triclinic KHSe3 (space group P-1) by BEEF-vdW => calculated Eg (direct) 1.038 eV
high-pressure UO3, [100], [010] shear strain component = +1.8% by SOGGA11-X => calculated Eg (direct) 6.234 eV; vs lab value: unstrained UO3 (P21): band gap = 2.17 eV (experimental value quoted from Idriss)
orthorhombic Al3AsSb2 (space group Imm2), external pressure of 4.5 GPa by HSE06 => calculated Eg (direct) 1.647 eV
MoSi2-type OsAl2 by sX-LDA => calculated Eg (direct) 1.252 eV
triclinic NaS (space group P-1) by evGW@r2SCAN => calculated Eg (direct) 4.921 eV
4H-ZnS (space group P63mc), [0001], [1-100] shear strain component = +1.8% by PBE0 => calculated Eg (direct) 3.920 eV; vs lab value: unstrained ZnS (4H, P63mc): band gap = 3.85 eV
orthorhombic C2H4S2 (space group Pna21) by HSE06+D3 => calculated Eg (direct) 3.308 eV
rhombohedral In3AlPAs3 (space group R3m) by r2SCAN0 => calculated Eg (direct) 2.041 eV
monoclinic C6H6Se4 (space group P21), external pressure of 2 GPa by r²SCAN => calculated Eg (direct) 0.881 eV
tetragonal Hg5S2Se2Te (space group I-4m2), (1 0 0) face, film 6.5 angstroms in thickness by HSE06 => calculated Eg (direct) 1.252 eV
La2O2Se (space group I4/mmm), -1% biaxial strain in the (001) plane by r²SCAN => calculated Eg (direct) 2.993 eV
tetragonal Ti2N2S (space group I4/mmm) by LC-ωPBE => calculated Eg (direct) 6.040 eV